Computed values

monoclinic diphosphorus trisulfide (P2S3) in C2, no. 5 by r2SCAN+D4 → mass density 2.24 g/cm³, energy above the convex hull of competing phases 35 meV per atom
HfGeTe3 in R-3 by r2SCAN+rVV10 → average volume per atom 30.5 Å³ per atom
trigonal AuCuPd2Sn in P3m1, no. 156 by PET-MAD-S 1.6 (machine-learned potential) → lowest zone-center optical phonon frequency (negative if imaginary) 65.31 cm-1
hexagonal PTe3V3 in P6_3/m, no. 176 by r2SCAN meta-GGA → theoretical band gap 0.46 eV
AuSiP in P-6m2 by optB86b-vdW → formation enthalpy -0.16 eV atom⁻¹
orthorhombic ordered Sn0.5Si0.5O2 in Cmmm, no. 65, +1.6% [100] uniaxial strain by DFT (PBE) → theoretical band gap 2.03 eV
tetragonal HfMgS4Tl2 in I-42m, no. 121 by HSE06 hybrid DFT → theoretical lowest direct bandgap 2.10 eV
hexagonal AuNaTe in P6_3/mmc, no. 194 by PET-OMAD-S (machine-learned potential) → formation enthalpy -0.46 eV atom⁻¹
tetragonal Be4KLaN4 in P4/mcc, no. 124 by HSE06 hybrid DFT → theoretical lowest direct bandgap 2.99 eV
AlB2-type ScB2 in P6/mmm by linear response in r2SCAN → dimensionless e-ph coupling constant 0.32
TbMg in Pm-3m by r2SCAN meta-GGA → mass density 5.53 g/cm³, total DOS at the Fermi energy 1.37 per eV per atom
B2 MgRh by r2SCAN meta-GGA → formation enthalpy -0.47 eV atom⁻¹
Zr3MoN4 in P-6m2 by SevenNet-0 (machine-learned potential) (remark: without LO-TO splitting) → highest optical phonon frequency at Γ 635 cm-1
rhombohedral Cr3MoSe6 in R-3, no. 148 by r2SCAN meta-GGA → average volume per atom 20.4 Å³ per atom
Ca2CrVO6 in P21 by r2SCAN+U → mass density 4.20 g/cm³
InOBr in Pmmn by r2SCAN+rVV10 → DOS effective mass of electrons mde 0.28 mₑ, electron effective mass in the lightest direction 0.25 mₑ, effective electron mass mn* in the direction of largest mass 0.32 mₑ, interband spacing to the next-higher band at the electron band edge 2.63 eV, hole density-of-states effective mass 5.12 mₑ, effective hole mass mh* along the direction of smallest mass 0.58 mₑ
orthorhombic Ba4CdIr5 in Pmmm, no. 47 by r2SCAN meta-GGA → mass density 10.56 g/cm³, atomization energy per atom 4.70 eV atom⁻¹, total DOS at the Fermi energy 0.51 per eV per atom
HfCo5 in P6/mmm by r2SCAN meta-GGA → average volume per atom 12.8 Å³ per atom
monoclinic ordered TiNI0.5Cl0.5 in P2/c, no. 13 by r2SCAN+rVV10 → E_exfol 12.5 meV/Å²
cubic boron arsenide in F-43m, no. 216 by GW (G₀W₀@PBEsol) → theoretical band gap 1.76 eV [experiment: band gap 1.82 eV (cubic (zinc blende), single crystal, 300 K, UV-visible absorption)]
rhombohedral B2HfO6Zn in R-3, no. 148 by r2SCAN+rVV10 → mass density 6.16 g/cm³, energy above the convex hull of competing phases 40 meV per atom, atomization energy per atom 6.61 eV atom⁻¹
monoclinic AlS2Tl(010) surface in C2/m, no. 12 by r2SCAN meta-GGA → surface ionisation potential from a semi-local functional 5.11 eV, CBM depth below vacuum (semi-local functional) 2.52 eV
monoclinic Mn5Na6Se8 in C2, no. 5 by r2SCAN meta-GGA (remark: the magnetic order is undecided) → maximum on-site magnetic moment 4.22 Bohr magnetons, magnetization 0.12 T, energy by which FM order is favored over the best competing order -245 meV per magnetic atom
B3 zinc oxide, +1.2% [110] uniaxial strain by DFT (PBEsol) → B0 145 GPa [experiment: unstrained ZnO (wurtzite, P63mc): bulk modulus 139 GPa (low-temperature limit)]